Within DFT (LDA), monoclinic Hf$_{2}$TiSe$_{6}$ (space group C2/m) is found to have a mean density of states in a window of roughly ±0.2 eV centred on E$_{F}$ of 0.165 states/eV per atom.

tetragonal YCu$_{6}$Si$_{2}$ (space group P4/mmm) was studied in DFT-r2SCAN, where its DOS at the Fermi level equals 0.33 per eV per atom.

Lu2Hf2O7 (space group C2/m) was studied in DFT-HSE06 (remark: without LO-TO splitting), where its highest phonon wavenumber at q = 0 (without LO–TO splitting) equals 881 cm-1.

Within r2SCAN+rVV10, cubic ScN is found to have a density ρ of 4.33 g/cm³, an energy relative to competing phases of -289 meV per atom and an E$_{coh}$ per atom of 6.76 eV/atom. When ScN (Fm-3m) is measured, the density is 4.21 g/cm³ (cubic, theoretical density) and the cohesive energy is 6.7 eV per atom (rock-salt).

orthorhombic Mg$_{2}$CoIrAs$_{2}$ (space group Ibam) was studied in DFT-r2SCAN, where its Co 3d electron count per atom (filled states) equals 8.0, its occupied Co 3d band centre relative to E$_{F}$ equals -2.02 eV, its Ir 5d electron count per atom (filled states) equals 8.2, its occupied Ir 5d band centre relative to E$_{F}$ equals -3.18 eV, its As 4s electron count per atom (filled states) equals 1.7 and its occupied As 4s band centre relative to E$_{F}$ equals -12.18 eV.

Within DFT-HSE06, Nb on Ti's site next to a vacancy of Ti in rutile TiO2 (space group P42/mnm) (remark: sensitive to the host's soft mode; the host may rearrange around Nb_Ti–v_Ti(+1); the host may rearrange around v_Ti(0)) is found to have an association energy (positive means attraction) for Nb$_{Ti}^{+}$ + V$_{Ti}^{0}$ -> (Nb$_{Ti}$–V$_{Ti}$)$^{+}$ of 0.13 eV.

non-crystalline S-Si (37 at.% Si, balance S) was studied in r2SCAN with HSE06's shift (remark: a learned potential made the glass), where its refractive index n at λ = 1550 nm equals 1.877.

Within r2SCAN+rVV10, orthorhombic ScSbTe$_{3}$ (space group Pnma) is found to have a Sc-projected ⟨ω$_{ph}$⟩ of 187 cm-1, a Sb-projected ⟨ω$_{ph}$⟩ of 96 cm-1 and a Te-projected ⟨ω$_{ph}$⟩ of 98 cm-1.

Within DFT-r2SCAN, triclinic Li$_{6}$Mn$_{2}$ON$_{2}$S (space group P$\bar{1}$) is found to have a bulk modulus B of 54 GPa.

The Cu–vacancy pair moving on the Zn sublattice in zinc blende ZnSe (q = -2, unpaired electrons: 1) was studied in DFT-r2SCAN, where its migration barrier for 3D diffusion equals 1.27 eV and its highest TS energy among impurity hops equals 0.96 eV.

triclinic C$_{10}$H$_{20}$I$_{2}$Si$_{2}$ (space group P$\bar{1}$) was studied in r2SCAN+rVV10 shifted to the HSE06 gap, where its zero-frequency electronic refractive index equals 1.78, its high-frequency dielectric constant equals 3.18, its n at 589 nm equals 1.85, its long-wavelength birefringence equals 0.098, its birefringence at a wavelength of 589 nm equals 0.139 and its Abbe number V$_{d}$ equals 14.

Within PBEsol with its own U and V, wolframite NiWO$_{4}$ (geometry: r2SCAN+U) is found to have a local spin moment on Ni of 1.72 μB. Experimentally, it has an ordered moment of 2.25 μB (single crystal, for Ni, single-crystal neutron diffraction).

Within DFT-r2SCAN, tetragonal ordered BeGe$_{0.5}$Si$_{0.5}$As$_{2}$ (space group I$\bar{4}$) is found to have a wavenumber of the most intense Raman band of 517 cm-1, a % of total integrated Raman intensity in the dominant peak of 24, a Raman efficiency of the strongest peak of 3900 ×10⁻⁹ per cm per sr, a sum of the scattering efficiencies of all Raman lines of 17000 ×10⁻⁹ per cm per sr and an average electronic dielectric constant of 10.39.

Within DFT-r2SCAN, tetragonal Cs$_{2}$ZnH$_{4}$ (space group I4/mmm) is found to have a softest optical mode frequency at q = 0 (negative if unstable) of -465.8 cm-1, an ε$_{∞}$ (isotropic average) of 4.257, a n$_{∞}$ (orientational average) of 2.063 and an extraordinary minus ordinary refractive index of -0.199.

Within DFT-r2SCAN, tetragonal Sc$_{5}$BS$_{4}$ (space group I4/m) is found to have an intraband plasma frequency of 4.11 eV, a root-mean-square Fermi velocity of 6.10 ×10⁵ m/s, a product of resistivity and mean free path of 18.0 ×10⁻¹⁶ Ω m², a minimum plasma frequency of 3.90 eV, an ω$_{p}$,max of 4.49 eV and a ρλ product along the best axis of 15.4 ×10⁻¹⁶ Ω m².

Within r2SCAN + SOC, C11H20PPd (space group P-1) is found to have a valence-band spin-splitting energy of 0.00 meV, a linear spin-splitting coefficient for holes of 0.00 eV Å, a conduction-band spin splitting Δ$_{c}$ of 0.00 meV and a SOC-induced spin-splitting parameter α (conduction band) of 0.00 eV Å.